Calculated properties

Cr$_{3}$Co$_{2}$N (space group P4$_{1}$32) / DFT-r2SCAN / log moment slope with log volume 1.24 / hydrostatic bulk modulus 176 GPa
Sc$_{2}$Bi (space group I4/mmm) / DFT-r2SCAN / log moment slope with log volume 1.58 / hydrostatic bulk modulus 62.8 GPa
FePt$_{3}$ (space group Cmmm) / DFT-r2SCAN / log moment slope with log volume 0.48 / hydrostatic bulk modulus 243 GPa
Y$_{2}$V$_{2}$Ge$_{2}$C (space group I4/mmm) / DFT-r2SCAN / log moment slope with log volume 1.52 / hydrostatic bulk modulus 108 GPa
TiCoPtZn (space group F-43m) / DFT-r2SCAN / log moment slope with log volume 0.97 / hydrostatic bulk modulus 183 GPa
Ta$_{5}$CrFe$_{4}$ (space group P4/mmm) / DFT-r2SCAN / log moment slope with log volume 2.76 / hydrostatic bulk modulus 214 GPa
BaLa2FeS5 (space group I4/mcm) / DFT-r2SCAN / log moment slope with log volume 0.01 / hydrostatic bulk modulus 62.1 GPa
Fe$_{2}$Al$_{5}$ (space group P6$_{3}$/mmc) / DFT-r2SCAN / log moment slope with log volume 1.92 / hydrostatic bulk modulus 118 GPa
PdVTe$_{4}$ (space group Cm) / r²SCAN+rVV10 / log moment slope with log volume 0.12 / hydrostatic bulk modulus 30.2 GPa
HgCr2Se4 (space group Fd-3m) / DFT-r2SCAN / log moment slope with log volume 0.47 / hydrostatic bulk modulus 72.4 GPa [measured: bulk modulus = 77.7 GPa (powder, high-pressure equation of state)]
TaNb2VTe8 (space group R3m) / r²SCAN+rVV10 / log moment slope with log volume 1.54 / hydrostatic bulk modulus 28.9 GPa
Ca2MnPt4Si3 (space group P-4m2) / DFT-r2SCAN / log moment slope with log volume 0.54 / hydrostatic bulk modulus 128 GPa
Ti (titanium) (space group Cmcm) / DFT-r2SCAN / log moment slope with log volume 9.16 / hydrostatic bulk modulus 98.4 GPa [measured: Ti (α, P63/mmc): bulk modulus = 108.4 GPa]
C$_{16}$H$_{12}$CoN$_{2}$O$_{4}$ (space group Cc) / r²SCAN+rVV10 / log moment slope with log volume -0.02 / hydrostatic bulk modulus 8.7 GPa
MoMn$_{4}$Ir (space group F-43m) / DFT-r2SCAN / log moment slope with log volume 2.19 / hydrostatic bulk modulus 173 GPa
MnNi2Rh (space group P4/mmm) / DFT-r2SCAN / log moment slope with log volume 1.47 / hydrostatic bulk modulus 175 GPa
quadruple perovskite CeCu3Mn4O12 / r²SCAN+U / log moment slope with log volume 0.66 / hydrostatic bulk modulus 213 GPa
HfTi$_{4}$Bi (space group C2/m) / DFT-r2SCAN / log moment slope with log volume 3.35 / hydrostatic bulk modulus 102 GPa
SrCuMnS$_{3}$ (space group P2$_{1}$/m) / DFT-r2SCAN / log moment slope with log volume 0.43 / hydrostatic bulk modulus 60.0 GPa
Sr8Mg2Zn (space group C2/m) / DFT-r2SCAN / log moment slope with log volume 1.03 / hydrostatic bulk modulus 15.3 GPa
ZrNb$_{2}$Mn$_{3}$ (space group P4/mmm) / DFT-r2SCAN / log moment slope with log volume 1.77 / hydrostatic bulk modulus 94.3 GPa
Ni$_{8}$Te (space group I4/mmm) / DFT-r2SCAN / log moment slope with log volume 2.42 / hydrostatic bulk modulus 187 GPa
FeRh$_{6}$Zn (space group P4/mmm) / DFT-r2SCAN / log moment slope with log volume 1.02 / hydrostatic bulk modulus 236 GPa
Hf$_{2}$FePd (space group P4/mmm) / DFT-r2SCAN / log moment slope with log volume 1.87 / hydrostatic bulk modulus 153 GPa
Y4CoAl (space group F-43m) / DFT-r2SCAN / log moment slope with log volume 9.95 / hydrostatic bulk modulus 57.6 GPa
Ba$_{8}$Sb (space group I4/mmm) / DFT-r2SCAN / log moment slope with log volume 0.32 / hydrostatic bulk modulus 9.0 GPa
HfNi$_{4}$Sn (space group F-43m) / DFT-r2SCAN / log moment slope with log volume 4.15 / hydrostatic bulk modulus 188 GPa
Y$_{4}$FeAg (space group C2/c) / DFT-r2SCAN / log moment slope with log volume 0.89 / hydrostatic bulk modulus 46.1 GPa
Sr$_{3}$Co$_{2}$Sn$_{7}$ (space group Cmmm) / DFT-r2SCAN / log moment slope with log volume 3.35 / hydrostatic bulk modulus 54.6 GPa
Sr$_{4}$Ru$_{6}$O$_{18}$F (space group I23) / DFT-r2SCAN / log moment slope with log volume 1.11 / hydrostatic bulk modulus 115 GPa
La6PdAg (space group I4/mmm) / DFT-r2SCAN / log moment slope with log volume 1.08 / hydrostatic bulk modulus 35.1 GPa
TiAu2 (space group I4/mmm) / DFT-r2SCAN / log moment slope with log volume 2.03 / hydrostatic bulk modulus 161 GPa